{"compound": "β-Al0.5Ga1.5O3/β-Al0.75Ga1.25O3 heterojunction on β-Ga2O3(010)", "method": "a dielectric-dependent hybrid+SOC", "remark": "this method failed a lab check: barrier for holes", "VBM of β-Al0.5Ga1.5O3 relative to β-Al0.75Ga1.25O3 [eV]": 0.062}
{"compound": "TlVO(SO4)2", "space_group": "P212121", "system": "Cr on V's site", "method": "r²SCAN with HSE06 band edges", "donor level (+1/0) below Ec [eV]": 2.27}
{"compound": "BaSrMgMoO6", "space_group": "F-43m", "method": "PBEsol", "E_f [eV atom⁻¹]": -2.72}
{"compound": "MgBe2S3", "space_group": "R3m", "method": "HSE06", "computed bandgap energy [eV]": 3.55}
{"compound": "CoInAs", "space_group": "Pmn2_1", "method": "r²SCAN", "450 nm reflectance [%]": 54, "550 nm reflectance [%]": 53, "633 nm reflectance [%]": 53, "650 nm reflectance [%]": 53}
{"compound": "Im-3m Nb(110)/Fm-3m Li2Se(111) interface", "method": "r²SCAN+rVV10", "remark": "this method failed a lab check: work of separation", "work of separation (WoS) [J/m^2]": 0.720}
{"compound": "MgV2Rh9", "space_group": "P4/mmm", "method": "r²SCAN", "450 nm reflectance [%]": 74, "550 nm reflectance [%]": 76, "633 nm reflectance [%]": 75, "650 nm reflectance [%]": 74}
{"compound": "Ga8Te3Se5", "space_group": "Cm", "system": "atomically thin sheet, 1-layer", "method": "HSE06+D3", "cleaving energy [J/m^2]": 0.19}
{"compound": "orthorhombic perovskite NdScO3", "method": "r²SCAN", "cell volume per atom [A^3/atom]": 13.0, "observed": "volume 12.91 Å³/atom (diffraction)"}
{"compound": "AgCu3Zn4", "space_group": "P4/mmm", "system": "ε = +1.5% along [001], all other strain components zero", "method": "r²SCAN-L", "density of states N(E) averaged over approximately EF ± 0.2 eV [states/eV per atom]": 0.253}
{"compound": "gamma′-Ni3Al", "space_group": "Pm-3m", "system": "ε_[001] = +1%, uniaxial", "method": "HSE06", "computed bandgap energy [eV]": 0.00, "observed": "unstrained Ni3Al (Cu3Au type, Pm-3m): band gap 0 eV (a metal, no gap)"}
{"compound": "Hg5O4Br2", "space_group": "Ibam", "method": "r²SCAN", "average Hg Bader charge [e]": 0.96, "average O Bader charge [e]": -0.93, "average Br Bader charge [e]": -0.54}